Simulation summary

Formula, Space group, expt., Functional, Volume [Å³ per atom]
cesium manganese phosphide (Cs2MnP2), "Ibam, #72", -, DFT (PBE), 33
barium nickel aluminum silicide (Ba7NiAl6Si7), "P-6m2, #187", -, DFT (r2SCAN), 27
rhombohedral CsF3Pb, -, volume 21.84 Å³/atom (diffraction), r2SCAN+rVV10, 21
CdZn2S2Te, P3m1, -, DFT (PBE), 25
molybdenum rhenium sulfide (MoRe2S4), "P-1, #2", -, DFT (r2SCAN), 19
bismuth gallium telluride (Bi2Ga3Te6), "P-3m1, #164", -, r2SCAN+rVV10, 33
CGaMn2 MAX phase, "P63/mmc, #194", -, DFT (PBE), 11
scandium aluminum nitride (Sc3Al2N4), "R-3m, #166", -, DFT (r2SCAN), 12